{"compound": "pyrochlore LHO", "method": "an estimate of Ce³⁺'s light (PBEsol ΔSCF and a learned potential's force constants, scaled to measurement)", "estimated Ce³⁺ 5d→4f emission energy [eV]": 3.37}
{"compound": "monoclinic LuYO2(O2)", "space_group": "Cm", "method": "an estimate of Ce³⁺'s light (r2SCAN+U ΔSCF and a learned potential's force constants, scaled to measurement)", "estimated Ce³⁺ 5d→4f emission energy [eV]": 2.48}